Computed values

r²SCAN+rVV10 gives GeH3SCl3 in Cm a ΔE_hull of 26 meV per atom, an atomization energy per atom of 2.85 eV per atom and a mass per unit volume of 2.26 g/cc.
r²SCAN+rVV10 gives TiN(001) on a diamond-structured C(110) substrate an interlayer distance at the interface of 2.14 angstrom.
r²SCAN with HSE06 band edges predicts that a magnesium atom occupying an erbium lattice site in ErBi2O4Cl in P4/mmm (remark: 4f levels left out) has a (0/-) level relative to the valence band maximum of 0.54 eV and a (0/-) level's depth below the conduction band minimum of 1.91 eV.
HSE06 hybrid DFT gives lead monoxide in Fm-3m a calculated bandgap of 0.17 eV. Measurements on PbO (tetragonal alpha-PbO, P4/nmm) find a band gap of 1.9 eV (optical measurement).
r2SCAN meta-GGA predicts that Ti2Fe2Rh2InAl in P-4m2 has a 3d-projected electron count per Ti site in the occupied bands of 2.8, a barycentre of the filled part of the Ti 3d band referenced to the Fermi energy of -2.11 eV, a 3d-projected electron count per Fe site in the occupied bands of 6.8, a barycentre of the filled part of the Fe 3d band referenced to the Fermi energy of -2.27 eV, a 4d-projected electron count per Rh site in the occupied bands of 8.4 and a barycentre of the filled part of the Rh 4d band referenced to the Fermi energy of -3.10 eV.
r²SCAN+rVV10 gives Hg2SiO4 in Fddd a formation energy per atom of -1.55 eV per atom.
r²SCAN+U gives Ca2LaFe2GaO8 in Pm a me*[100] of 5.8 m_0.
r2SCAN meta-GGA gives SrCa2Pd in Cmcm (remark: metallic, and in good metals electrons carry most of the heat) a ratio of bulk to shear moduli (K/G) of 1.97, a longitudinal speed of sound of 3.43 km s⁻¹, a vt of 1.89 km s⁻¹, a Debye sound velocity vD of 2.11 km s⁻¹, a Debye temperature θD of 193 K and a minimal lattice thermal conductivity (k_min) of 0.38 W/mK.
r2SCAN meta-GGA predicts that TiNb2Pd8 in C2/m has an interband contribution to ε2 at 0.5 eV of 80, an interband contribution to ε2 at 0.75 eV of 48, an interband contribution to ε2 at 1 eV of 40, an interband contribution to ε2 at 1.25 eV of 36, an interband contribution to ε2 at 1.5 eV of 31 and an interband contribution to ε2 at 2 eV of 31.
r2SCAN meta-GGA gives Ti2RuRh in Fm-3m a Ti 3d PDOS at EF (states/eV/Ti atom) of 0.91, a Ru 4d PDOS at EF (states/eV/Ru atom) of 0.39 and a Rh 4d PDOS at EF (states/eV/Rh atom) of 0.88.
Boltzmann equation in r²SCAN+U predicts that LaMoO3 in Pnma (temperature: 300) (remark: without scattering by spins) has a κl,avg at room temperature from r²SCAN+U of 5.26 W/mK, a lattice thermal conductivity along the least conductive direction at room temperature (BTE, r2SCAN+U) of 5.05 W/mK and a κ_lat anisotropy ratio (max/min) at room temperature from BTE calculations using r2SCAN with a Hubbard U correction of 1.08.
r2SCAN meta-GGA gives Ti3Pd4Si4 in Immm an average Bader charge of Ti of 1.43 e, an average Bader charge of Pd of -1.02 e and an average Bader charge of Si of -0.05 e.